Computed values

Q: What does DFT-r2SCAN give for orthorhombic NbFeGa in No. 74?
A: The imaginary part of the interband dielectric function at 0.5 eV is 54, the imaginary part of the interband dielectric function at 0.75 eV is 44, the imaginary part of the interband dielectric function at 1 eV is 38, the imaginary part of the interband dielectric function at 1.25 eV is 32, the imaginary part of the interband dielectric function at 1.5 eV is 29 and the imaginary part of the interband dielectric function at 2 eV is 23.

Q: What does DFT-r2SCAN give for orthorhombic Ca3SeS2 in No. 71 (remark: without LO-TO splitting)?
A: The ω_max(Γ) is 246 1/cm.

Q: What does DFT-r2SCAN give for Ruddlesden-Popper Ba2PbO4?
A: The Bader volume averaged over Ba sites is 24.8 Å³, the Bader volume averaged over Pb sites is 13.0 Å³ and the Bader volume averaged over O sites is 15.4 Å³.

Task: estimate the DFT-r2SCAN result for tetragonal Ba2Au3InGe4 in No. 115.
Answer: imaginary part of the interband dielectric function at 3 eV 14 and imaginary part of the interband dielectric function at 5 eV 6.6

Q: What does r2SCAN+rVV10 give for RbMgZnCl5 in C2/c?
A: The energy above hull (E_hull) is 17 meV atom⁻¹, the atomisation energy per atom is 3.32 eV atom⁻¹ and the density is 2.83 g/cm^3.

Task: estimate the DFT-r2SCAN result for monoclinic La2CoCuAg in No. 11.
Answer: minimum Co–Co interatomic distance 2.29 Å, Co–Cu nearest-neighbor distance 2.54 Å, Cu–Ag nearest-neighbor distance 2.66 Å, La–Co nearest-neighbor distance 2.86 Å and La–Cu nearest-neighbor distance 2.99 Å

Q: What does r2SCAN with HSE06 band edges give for Cl on O's site in AlWO4 in C2/m (site 4i at 0.1 0 0.8, in the growth that favours it most) (remark: further charges may be stable)?
A: The E_f(q = +1, EF = E_VBM) is 0.96 eV and the E_f(q = 0, EF = E_VBM) is 2.48 eV.

Task: estimate the PBEsol on HSE06 bands result for CB electrons in alpha-Li2O.
Answer: charge-carrier drift mobility μ at a temperature of 300 K 200 cm² V⁻¹ s⁻¹, 300 K thermoelectric weighted mobility (μW) 230 cm² V⁻¹ s⁻¹, D(300 K) 5.2 cm²/s, τm(300 K) 59 fs, percentage of resistivity due to acoustic-phonon scattering, rounded to the nearest 5 percent 0.00 and conductivity effective mass m*c at room temperature 0.51 m0

Q: What does r2SCAN+SOC give for CB electrons in monoclinic Zn3(AsO4)2·8H2O in No. 12?
A: The 600 K Seebeck coefficient when doped to 1e+18 carriers per cubic centimeter is -478 μV K⁻¹, the 600 K Seebeck coefficient when doped to 1e+19 carriers per cubic centimeter is -283 μV K⁻¹ and the 600 K Seebeck coefficient when doped to 1e+20 carriers per cubic centimeter is -113 μV K⁻¹.

Q: What does DFT-r2SCAN give for rhombohedral MgHfB3 in No. 166?
A: The density is 7.08 g/cm^3, the E_compound − E_competing phases is 20 meV atom⁻¹, the atomisation energy per atom is 6.01 eV atom⁻¹ and the DOS at the Fermi level is 0.12 per eV per atom.

Q: What does r2SCAN+U give for monoclinic Zn2Cr2O7 in No. 15?
A: The Bader volume averaged over Zn sites is 9.9 Å³, the Bader volume averaged over Cr sites is 7.5 Å³ and the Bader volume averaged over O sites is 14.9 Å³.

Q: What does r2SCAN+U shifted to the HSE06 gap give for monoclinic Sr2UMoO6 in No. 14?
A: The theoretical absorption threshold measured from the band-gap energy is 0.25 eV, the lowest photon energy with direct absorption coefficient α_dir ≥ 10 μm⁻¹ is 2.83 eV, the absorption coefficient at 589 nm from direct transitions is 0.00 per μm and the limiting efficiency of a 0.5-micrometre-thick solar cell based on the direct absorption spectrum is 8.1 %.

Q: What does r2SCAN+rVV10 give for tetragonal Cs3Nb2OCl10 in No. 139?
A: The chlorine 3p occupation number per atom is 5.5 and the occupied Cl 3p band center relative to the valence band maximum is -3.70 eV.

Q: What does DFT-r2SCAN give for α-In(IO3)3 (T/K = 600)?
A: The median mean free path of heat-carrying phonons is 4.8 nm, the median vg (heat carriers) is 1.5 km/s and the median lifetime of the phonons responsible for heat conduction is 3.1 ps.

Task: estimate the DFT-r2SCAN result for tetragonal Y2Pt3InAl4 in No. 115.
Answer: indium 5p occupation number per atom 2.3, barycentre of the filled part of the In 5p band referenced to the Fermi energy -3.69 eV, aluminum 3p occupation number per atom 2.2 and barycentre of the filled part of the Al 3p band referenced to the Fermi energy -3.33 eV

Task: estimate the DFT-r2SCAN result for orthorhombic Cu2C3N3H3I2 in No. 36.
Answer: average Cu Bader charge 0.48 e, average C Bader charge 1.18 e, average N Bader charge -1.31 e, average H Bader charge 0.12 e and average I Bader charge -0.46 e

Task: estimate the r2SCAN+SOC result for CB electrons in monoclinic MgCd2Te3 in No. 9.
Answer: maximum power factor divided by relaxation time at room temperature 1.5 ×10¹⁰ W/(m K² s), maximum power factor divided by relaxation time at 600 K 4.0 ×10¹⁰ W/(m K² s) and maximum power factor divided by relaxation time at 900 K 7.1 ×10¹⁰ W/(m K² s)

Task: estimate the DFT-r2SCAN result for monoclinic Co2Ni2Ir5 in No. 12.
Answer: Bader volume averaged over Co sites 10.1 Å³, Bader volume averaged over Ni sites 10.3 Å³ and Bader volume averaged over Ir sites 15.1 Å³

Q: What does DFT-r2SCAN give for orthorhombic Na2Zn2Si2O7 in No. 40?
A: The B0 is 71 GPa.

Task: estimate the HSE03 result for the (100) surface plane of monoclinic Mg2Cd3Te5 in No. 5 (thickness t = 10.2 Å).
Answer: theoretical minimum direct band gap 1.746 eV
Measurements on Cd0.6Mg0.4Te (alloy, F-43m) find a band gap of 2.35 eV (film, 5 K).

Task: estimate the DFT-r2SCAN result for hexagonal PrP3O9·3H2O in No. 174.
Answer: oxygen 2p occupation number per atom 5.0 and occupied O 2p band center relative to the valence band maximum -2.88 eV

Q: What does DFT-r2SCAN give for orthorhombic BaCa10Mg2 in No. 69?
A: The real part of the relative permittivity at 633 nm is -8.6 and the imaginary relative permittivity (2nk) at 633 nm is 3.8.

Q: What does DFT-r2SCAN give for tetragonal CoAgAl2 in No. 123?
A: The ρλ product along the least favorable axis is 19.7 ×10⁻¹⁶ Ω m².

Task: estimate the GW (G0W0 from r2SCAN) result for MgTiIrAl in F-43m.
Answer: theoretical minimum direct band gap 1.54 eV, QP weight at the VBM 0.74, Z(CBM) 0.70, theoretical SOC-corrected band gap 1.22 eV and theoretical minimum direct band gap with spin-orbit coupling 1.47 eV

Task: estimate the r2SCAN+rVV10 result for triclinic Cu(AsF6)2 in No. 2.
Answer: net magnetization 0.0 μ_B/atom

Task: estimate the DFT-r2SCAN result for tetragonal CuBe2GaS4 in No. 121.
Answer: largest linear electro-optic coefficient 0.43 pm/V, maximum electro-optic figure of merit n³r 6.38 pm/V and max. EO figure of merit n³r/εr (εr parallel to the field) 0.76 pm/V

Q: What does DFT-r2SCAN give for tetragonal Mg8Ag in No. 139?
A: The formation energy from the elements is 0.0 eV atom⁻¹.

Q: What does DFT-r2SCAN give for triclinic Ni2Rh7Ir2 in No. 2?
A: The C44 is 154 GPa, the C55 is 134 GPa, the C66 is 151 GPa, the C14 is -7.5 GPa, the C15 is -36.0 GPa and the C16 is -15.9 GPa.

Task: estimate the DFT-HSE06 result for substitutional Gd on the Al site in glassy Al2O3 (remark: this method failed its lab check; a learned potential made the glass; the carrier often lies away from the defect).
Answer: standard deviation over sites of the +1/0 transition level above the valence band edge 0.31 eV

Q: What does DFT-r2SCAN give for monoclinic BaBi2Ga2O7 in No. 5?
A: The maximum phonon frequency is 774 1/cm, the highest LO phonon frequency at Γ is 774 1/cm, the mean phonon frequency is 306 1/cm, the Debye temperature ΘD based on the mean phonon frequency ⟨ω⟩ is 586 K, the largest phonon band gap is 62 1/cm and the zero-point energy correction is 56.8 meV atom⁻¹.

Task: estimate the r2SCAN+rVV10 result for monoclinic CsTl2OsCl8 in No. 10.
Answer: electron density-of-states effective mass 4.7 m0, CB effective density of states at room temperature 2.5e+20 cm^-3, energy distance to the next-lowest conduction band with the same spin orientation 0.03 eV, effective mass of holes 1.2 m0, m*_DOS,h 2.6 m0 and NV (300 K) 1e+20 cm^-3

Q: What does DFT-HSE06 give for hexagonal PrTbH2I4 in No. 187 (remark: 4f levels left out)?
A: The theoretical band gap is 3.5 eV.